Compound & Space group & System & Theory & Result & experimental value \\
\hline
CoAgAl$_3$ & P3m1 & - & r2SCAN & elastic constant C33 252.5 GPa; elastic constant C44 76.48 GPa; Drude plasma energy (mean over directions) 4.606 eV; Drude plasma energy (in the basal plane) 5.038 eV; Drude plasma energy (along c) 3.589 eV; resistivity times mean free path, ρλ (mean over directions) 16.70 10⁻¹⁶ Ω m² & - \\
HfCo$_2$Si$_2$ & I4/mmm & - & PBEsol & elastic constant C33 356.5 GPa; elastic constant C44 120.6 GPa; highest zone-centre vibration of the computed cell 535.5 cm⁻¹; Poisson's ratio (Hill average) 0.266; longitudinal speed of sound in a polycrystal 6.309 km/s; transverse speed of sound in a polycrystal 3.562 km/s & - \\
ordered Sc$_{0.5}$Al$_{0.5}$N & P4/nmm & - & PBEsol & elastic constant C33 434.1 GPa; elastic constant C44 199.6 GPa; Poisson's ratio (Hill average) 0.192; longitudinal speed of sound in a polycrystal 10.40 km/s; transverse speed of sound in a polycrystal 6.421 km/s; elastic Debye temperature 982.8 K & - \\
ordered PbZr$_{0.5}$Ti$_{0.5}$O$_3$ & P4mm & - & PBEsol & elastic constant C33 111.6 GPa; elastic constant C44 29.97 GPa; Poisson's ratio (Hill average) 0.323; longitudinal speed of sound in a polycrystal 4.674 km/s; transverse speed of sound in a polycrystal 2.389 km/s; elastic Debye temperature 334.4 K & - \\
GaBPSb & P3m1 & -3% uniaxial strain along [0001] & PBEsol & elastic constant C33 269.8 GPa; elastic constant C44 46.79 GPa; energy relative to the unstrained cell 13.51 meV/atom; Poisson's ratio (Hill average) 0.236; longitudinal speed of sound in a polycrystal 6.021 km/s; transverse speed of sound in a polycrystal 3.541 km/s & - \\
SrHgO$_2$ & R$\bar{3}$m & - & PBEsol & elastic constant C33 193.6 GPa; elastic constant C44 5.18 GPa; Poisson's ratio (Hill average) 0.387 & - \\
LaIrSi3 & I4mm & - & PBEsol & elastic constant C33 234.8 GPa; elastic constant C44 75.10 GPa; Poisson's ratio (Hill average) 0.275; longitudinal speed of sound in a polycrystal 5.440 km/s; transverse speed of sound in a polycrystal 3.033 km/s; elastic Debye temperature 385.2 K & Debye temperature 385 K (calorimetric) \\
Hf$_2$TaC$_2$N & P$\bar{3}$m1 & - & PBEsol & elastic constant C33 515.7 GPa; elastic constant C44 229.8 GPa; Drude plasma energy (mean over directions) 5.872 eV; Drude plasma energy (in the basal plane) 6.333 eV; Drude plasma energy (along c) 4.818 eV; resistivity times mean free path, ρλ (mean over directions) 11.57 10⁻¹⁶ Ω m² & - \\
Ta$_2$WIr & P4/mmm & - & PBEsol & elastic constant C33 433.8 GPa; elastic constant C44 99.28 GPa; Drude plasma energy (mean over directions) 5.131 eV; Drude plasma energy (in the basal plane) 5.176 eV; Drude plasma energy (along c) 5.039 eV; resistivity times mean free path, ρλ (mean over directions) 10.21 10⁻¹⁶ Ω m² & - \\
ordered Mg$_{0.5}$Cd$_{0.5}$Te & R3m & - & PBEsol & elastic constant C33 61.29 GPa; elastic constant C44 11.03 GPa; Poisson's ratio (Hill average) 0.352; longitudinal speed of sound in a polycrystal 3.411 km/s; transverse speed of sound in a polycrystal 1.631 km/s; elastic Debye temperature 168.9 K & - \\
In$_2$BP$_3$ & I$\bar{4}$m2 & - & PBE & elastic constant C33 147.3 GPa; elastic constant C44 47.31 GPa; Poisson's ratio (Hill average) 0.283; Vickers hardness (empirical estimate) 6.047 GPa; longitudinal speed of sound in a polycrystal 5.449 km/s; transverse speed of sound in a polycrystal 2.998 km/s & - \\
GaAl$_2$N$_2$As & I$\bar{4}$m2 & - & PBEsol & elastic constant C33 175.9 GPa; elastic constant C44 79.09 GPa; Poisson's ratio (Hill average) 0.314; Vickers hardness (empirical estimate) 8.465 GPa; longitudinal speed of sound in a polycrystal 6.827 km/s; transverse speed of sound in a polycrystal 3.553 km/s & - \\
BaAlGeH & P3m1 & -2% biaxial strain in the (0001) plane & PBEsol & elastic constant C33 70.16 GPa; elastic constant C44 43.95 GPa; energy relative to the unstrained cell 7.682 meV/atom; mean in-plane stress, positive in tension -3.005 GPa; Poisson's ratio (Hill average) 0.213; longitudinal speed of sound in a polycrystal 4.809 km/s & - \\
akimotoite (MgSiO$_3$) & R$\bar{3}$ & - & PBEsol & elastic constant C33 352.1 GPa; elastic constant C44 102.8 GPa; Poisson's ratio (Hill average) 0.242; longitudinal speed of sound in a polycrystal 9.900 km/s; transverse speed of sound in a polycrystal 5.773 km/s; elastic Debye temperature 922.2 K & C33 368 GPa (single crystal, Brillouin spectroscopy at room conditions), C44 104 GPa (single crystal, Brillouin spectroscopy at room conditions), Poisson's ratio 0.24 (akimotoite), longitudinal speed of sound 10.11 km/s (ilmenite, 298 K, VRH aggregate from single-crystal moduli), transverse speed of sound 5.84 km/s (Brillouin scattering), Debye temperature 943 K (from elastic constants, from the density and sound velocities measured by Weidner and Ito) \\
wurtzite BP & P63mc & - & PBEsol & elastic constant C33 464.6 GPa; elastic constant C44 133.7 GPa; Poisson's ratio (Hill average) 0.135; Vickers hardness (empirical estimate) 24.72 GPa; longitudinal speed of sound in a polycrystal 11.37 km/s; transverse speed of sound in a polycrystal 7.382 km/s & BP (F-43m): Poisson's ratio 0.19, Knoop hardness 3600 kgf/mm² \\
Sc$_2$InN$_3$ & I4/mmm & -2.4% uniaxial strain along [001] & PBEsol & elastic constant C33 427.6 GPa; elastic constant C44 141.8 GPa; energy relative to the unstrained cell 6.452 meV/atom; uniaxial stress, positive in tension -7.512 GPa; Poisson's ratio (Hill average) 0.234; longitudinal speed of sound in a polycrystal 8.110 km/s & - \\